Calculated properties

Calculations on the neutral point defect Co$_\text{Pt}$ (next to 4 Co and 8 Pt) in MnCoPt$_{6}$ (P4/mmm) (32 atoms/cell) with PBEsol (remark: not the ground state) yield a density of states within about 0.4 eV of the Fermi level of 1.095 states/eV per atom, a spin polarisation near the Fermi level of -24.00 % and a largest spin moment on one atom of 3.778 μB.
With HSE06, we obtain for double perovskite Ba$_{2}$ScTaO$_{6}$ (Fm-3m) a computed smallest direct gap of 4.698 eV. When Ba2ScTaO6 (Fm-3m) is measured, the band gap is 4.66 eV (powder, diffuse reflectance).